Simulation summary

At the r2SCAN level, the Pt-Cu-Zn compound PtCu₂Zn (space group #119) shows a hull distance of 25 meV atom⁻¹, an energy of cohesion of 4.04 eV per atom, a DOS at EF of 0.25 per eV per atom, a band-structure Sommerfeld coefficient γ_band of 2.36 mJ/(mol K²), a crystallographic density Dx of 12.45 g/cm³ and a formation energy per atom including spin-orbit coupling of -0.293 eV per atom.

According to r2SCAN, the Ba-Au-In-Al compound Ba₂Au₄In₂Al (space group #139) has a hull distance of 125 meV atom⁻¹, an energy of cohesion of 3.49 eV per atom, a DOS at EF of 0.42 per eV per atom, a band-structure Sommerfeld coefficient γ_band of 8.91 mJ/(mol K²), a crystallographic density Dx of 9.37 g/cm³ and a formation energy per atom including spin-orbit coupling of -0.571 eV per atom.

According to PBEsol+DMFT, a two-dimensional crystal of TiAsS₄ (space group #10) (number of layers: 1) has a linear specific heat coefficient γ of 4.566 mJ/(mol K²).

According to PBEsol+DMFT, MgTi2C (space group R-3m) has a linear specific heat coefficient γ of 6.608 mJ/(mol K²).

Measurements on Ag3In (alloy, P63/mmc) find a linear thermal expansion coefficient of 18.63 10⁻⁶/K (343 to 523 K, thermomechanical analysis). According to PET-OMAD-S (machine-learned potential), the Ag-In compound Ag₃In (space group #187) has a lowest optical-branch frequency at the BZ center (negative for an imaginary mode) of 54.53 cm^-1, a linear CTE α_avg (300 K) of 22.84 ppm/K, an in-plane (⊥ c) coefficient of linear thermal expansion at room temperature of 10.22 ppm/K, a CTE ∥ c at room temperature of 48.09 ppm/K, a Gruneisen gamma at room temperature of 2.740 and a heat capacity at room temperature under constant pressure of 103.16 J/(mol K).

According to r2SCAN, La₃Ni₃Ge₂ (lanthanum nickel germanide) (space group #63) has a hull distance of 89 meV atom⁻¹, an energy of cohesion of 4.76 eV per atom, a DOS at EF of 0.63 per eV per atom, a band-structure Sommerfeld coefficient γ_band of 11.84 mJ/(mol K²) and a crystallographic density Dx of 6.91 g/cm³.

As measured, Ag2SO4 (Fddd) has a heat capacity of 131 J/(mol K) (298 K). According to r2SCAN, Ag₂SO₄ (space group #121) has a Cv(50 K) of 53.9 J/(mol K), a Cv(100 K) of 80.5 J/(mol K), a Cv(200 K) of 108.5 J/(mol K), a Cv(298 K) of 126.7 J/(mol K), a Cv(600 K) of 155.4 J/(mol K) and a Cv(1000 K) of 166.6 J/(mol K).

According to r2SCAN, the Zr-Mn-Ir compound Zr₂MnIr (space group #123) has a hull distance of 134 meV atom⁻¹, an energy of cohesion of 5.91 eV per atom, a DOS at EF of 0.84 per eV per atom, a band-structure Sommerfeld coefficient γ_band of 7.88 mJ/(mol K²), a crystallographic density Dx of 9.98 g/cm³ and a formation energy per atom including spin-orbit coupling of -0.480 eV per atom.

According to r2SCAN, Mn₂FeNiN (manganese iron nickel nitride) (space group #123) has a hull distance of 113 meV atom⁻¹, an energy of cohesion of 4.37 eV per atom, a DOS at EF of 0.34 per eV per atom, a band-structure Sommerfeld coefficient γ_band of 4.00 mJ/(mol K²) and a crystallographic density Dx of 6.84 g/cm³.

At the PBEsol+DMFT level, the W-Mn-Fe-Al compound WMnFeAl (space group #216) shows a linear specific heat coefficient γ of 1.480 mJ/(mol K²).

At the PBEsol+DMFT level, the Nb-Co compound NbCo₅ (space group #65) shows a linear specific heat coefficient γ of 58.722 mJ/(mol K²).

At the r2SCAN level, the Y-Rh-Sn compound YRh₂Sn (space group #123) shows an energy of cohesion of 5.34 eV per atom, a DOS at EF of 0.56 per eV per atom, a band-structure Sommerfeld coefficient γ_band of 5.28 mJ/(mol K²), a crystallographic density Dx of 9.49 g/cm³ and a formation energy per atom including spin-orbit coupling of -0.774 eV per atom.

According to PBEsol+DMFT, FeCr₂S₄ (iron chromium sulfide) (space group #12) has a linear specific heat coefficient γ of 20.230 mJ/(mol K²).

At the r2SCAN level, Zr3Ni4Al2 (space group C2/m) shows a hull distance of 88 meV atom⁻¹, an energy of cohesion of 5.29 eV per atom, a DOS at EF of 0.72 per eV per atom, a band-structure Sommerfeld coefficient γ_band of 15.39 mJ/(mol K²) and a crystallographic density Dx of 6.65 g/cm³.

According to r2SCAN, the Ni-Zn-Al compound Ni₅ZnAl₆ (space group #65) has a hull distance of 57 meV atom⁻¹, an energy of cohesion of 4.41 eV per atom, a DOS at EF of 0.29 per eV per atom, a band-structure Sommerfeld coefficient γ_band of 8.3 mJ/(mol K²) and a crystallographic density Dx of 5.94 g/cm³.

According to PBEsol+DMFT, RhCuTe₄ (rhodium copper telluride) (space group #10) has a linear specific heat coefficient γ of 4.992 mJ/(mol K²).